First-principles data

AtCl3 [Cmc21], +5.4% shear strain between [100] and [001] | HSE06+D3 (remark: doubtful: it relaxed to a cell whose proportions differ from the given one's by over 8%; without LO-TO splitting) | maximum zone-center phonon frequency (no LO-TO splitting): 334 cm⁻¹
Sc₂ZnGa [Fm3̄m] | r2SCAN meta-GGA | nearest-neighbour bond length d(Sc–Ga): 2.88 Å | nearest-neighbour bond length d(Sc–Zn): 2.88 Å
La₂TaNbO₈ [C2], ε_biax = +1.6% in the (100) plane | r2SCAN meta-GGA (remark: doubtful) | directionally averaged hole effective mass (harmonic mean): 1.791 mₑ
ScTiB₄ [P6/mmm] | DFT (PBEsol) | intrinsic resistivity at 300 K: 7 μΩ cm
Zr₂VPd [P4/mmm] | r2SCAN meta-GGA | ρλ figure of merit along the worst transport axis: 22.9 ×10⁻¹⁶ Ω m²
NbW₂Cr [F4̄3m] | r2SCAN meta-GGA | Bader volume averaged over Nb sites: 13.8 Å³ | Bader volume averaged over W sites: 17.8 Å³ | Bader volume averaged over Cr sites: 11.9 Å³
PdAuAgIn [I-4m2], -3.6% biaxial strain in the (100) plane | DFT (PBEsol) | lowest zone-center optical phonon frequency (negative if imaginary): 102.4 cm⁻¹
ScMgPdSn [F-43m] | r2SCAN meta-GGA | Sc 3d projected DOS at the Fermi level (states/eV per Sc atom): 0.69 | Pd 4d projected DOS at the Fermi level (states/eV per Pd atom): 0.15 | Sn 5s projected DOS at the Fermi level (states/eV per Sn atom): 0.012 | Sn 5p projected DOS at the Fermi level (states/eV per Sn atom): 0.27
RbHgSb [P6₃/mmc] | r²SCAN+rVV10 | Hg 5d projected DOS at the Fermi level (states/eV per Hg atom): 0.006 | Sb 5s projected DOS at the Fermi level (states/eV per Sb atom): 0.00 | Sb 5p projected DOS at the Fermi level (states/eV per Sb atom): 0.074
YAlO₃ [P2₁/m] | HSE06 hybrid DFT (remark: without LO-TO splitting) | maximum zone-center phonon frequency (no LO-TO splitting): 788 cm⁻¹
LiGeSbO₅ [C2/c] | r2SCAN meta-GGA | density of states effective mass for electrons: 0.42 mₑ | CB effective density of states at 300 K: 6.7e+18 per cm³ | energy difference between the first and second conduction bands: 2.76 eV | hole eff. mass: 3.2 mₑ | DOS effective mass m*_DOS (holes): 3.4 mₑ | Nv at 300 K: 1.6e+20 per cm³
MnSc₂Se₄ [C2/m], temperature: 300 K | r2SCAN meta-GGA | 50% thermal conductivity accumulation frequency at 100 nm grain size: 70 cm⁻¹ | 90% thermal conductivity accumulation frequency at 100 nm grain size: 203 cm⁻¹
Pb₂ZrTiO₆ [R3m], Ta-on-Ti substitution (Ta_Ti), growth conditions giving the lowest defect formation energy | r²SCAN with HSE06 band edges (remark: further charges may be stable) | defect formation energy at the valence band maximum (q = +1): -2.30 eV
SrMnTi(PO4)3 [Cc] | r²SCAN+U shifted to the HSE06 gap | lowest photon energy with direct absorption coefficient α_dir ≥ 1 μm⁻¹: 2.91 eV | calculated onset energy in excess of the band gap Eg: 0.14 eV | lowest photon energy with direct absorption coefficient α_dir ≥ 10 μm⁻¹: 3.36 eV | coefficient of direct absorption for 589 nm light: 0.00 per μm | photovoltaic efficiency limit of a 0.5 μm film from direct optical transitions: 5.4 %
AuSn [Fm3̄m] | r2SCAN meta-GGA | shear modulus of elasticity: 11.7 GPa | Young's modulus E: 33.5 GPa | lateral contraction ratio ν: 0.43 | crystallographic density Dx: 11.4 g/cc | B: 82.4 GPa | universal anisotropy: 82 [observed: AuSn (P63/mmc): Young's modulus 87 GPa (nanoindentation); AuSn (δ, NiAs type, P63/mmc): density 11.74 g/cm³; AuSn (δ, P63/mmc): Poisson's ratio 0.3 (polycrystal, resonance)]
LiI (100) [Fm3̄m]/SrS₂ (112) [I4/mcm] interface, coincidence cell 3 | r²SCAN+rVV10 | interface separation energy: 0.510 J/m² | minimum distance across the interface d_min: 2.43 Å | interface dipole potential step ΔV: 0.622 eV
Si-I, interstitial Cu atom (Cuᵢ) | HSE06 hybrid DFT | donor level (+/0) above Ev: 1.03 eV | donor level (+/0) below Ec: 0.11 eV [observed: Si (Fd-3m): defect level below the conduction band 0.15 eV (for Cu, donor, interstitial Cu)]
Pr₂ScNbO₇ [Imma] | HSE06 hybrid DFT | mean atomic volume: 14 Å³ per atom
CuPdRh₂O₆ [Cmmm] | r²SCAN+U | nearest-neighbour bond length d(Pd–O): 1.92 Å | nearest-neighbour bond length d(Rh–O): 1.95 Å | nearest-neighbour bond length d(Cu–O): 2.08 Å
PbZn₃S₄ [P4̄3m] | DD-r²SCANH | calculated band gap Eg: 1.8 eV
WRhNi₂ [P4/mmm], in the TaRhNi₂ lattice | DFT-LDA | electronic DOS in a window of about ±0.2 eV centered on the Fermi energy: 1.366 states/eV per atom | avg. Fermi velocity vF: 2.179 10⁵ m/s | highest spin moment of any atom: 0.000 μ_B
Cd₂SbCl [I4̄2d] | r²SCAN+rVV10 | density of states effective mass for electrons: 0.11 mₑ | CB effective density of states at 300 K: 9.6e+17 per cm³ | energy difference between the first and second conduction bands: 2.09 eV | hole eff. mass: 1.5 mₑ | DOS effective mass m*_DOS (holes): 4.8 mₑ | Nv at 300 K: 2.6e+20 per cm³
RbNpH₂Br₈ [P1̄] | r²SCAN+rVV10 shifted to the HSE06 gap | calculated onset energy in excess of the band gap Eg: 0.52 eV | lowest photon energy with direct absorption coefficient α_dir ≥ 10 μm⁻¹: 2.49 eV | coefficient of direct absorption for 589 nm light: 0.54 per μm | photovoltaic efficiency limit of a 0.5 μm film from direct optical transitions: 16.1 %
Hf₃O [R3̄c] | r2SCAN meta-GGA | bulk modulus B: 158 GPa
Ce₅Zr₂O₁₂ [C2/m] | r²SCAN+U | principal component of the electric field gradient at the zirconium site: 4.77 ×10²¹ V/m² | zirconium electric field gradient (EFG) asymmetry parameter: 0.21 | Zr quadrupolar coupling constant CQ (absolute value): 20.3 MHz | highest pure quadrupole resonance frequency of zirconium: 6.03 MHz
GaHfSbO6 [P42nm] | r2SCAN meta-GGA | powder SHG coefficient: 0.32 pm/V | largest nonlinear optical coefficient d with fundamental and second harmonic polarised in the same direction: 0.75 pm/V | Miller's delta: 0.010 pm/V
CoCr2Se4 [C2/m] | r²SCAN+rVV10 | largest atom-resolved magnetic moment: 2.79 μ_B | Js: 0.00 T | energy advantage of parallel spin alignment over the best alternative arrangement: -35 meV per magnetic atom
Y4NiRu2 [R-3m] | r2SCAN meta-GGA | Bader volume averaged over Y sites: 16.9 Å³ | Bader volume averaged over Ni sites: 20.2 Å³ | Bader volume averaged over Ru sites: 33.0 Å³
Lu deposited on Ga₂AsP (001) | r2SCAN meta-GGA | areal energy density of the interface: -3.75 J/m²
nantokite (CuCl) | HSEsol | bulk modulus B: 56 GPa [observed: bulk modulus 38.1 GPa (powder, high-pressure neutron diffraction)]
Cd₂SbAsBr₂ [Pm] | MS1 (remark: doubtful: it includes the strain energy of another functional's geometry) | energy of mixing ΔE_mix (reference states: CdSbBr and CdAsBr, both in space group P21/m): -0.414 meV per atom
SrB₆ [Pm3̄m], p-type carriers | HSE06+SOC | Seebeck coefficient (1e+18 cm⁻³ doping, 900 K): 12 μV K⁻¹ | Seebeck coefficient (1e+19 cm⁻³ doping, 900 K): 224 μV K⁻¹ | Seebeck coefficient (1e+20 cm⁻³ doping, 900 K): 251 μV K⁻¹ | Seebeck coefficient (1e+21 cm⁻³ doping, 900 K): 103 μV K⁻¹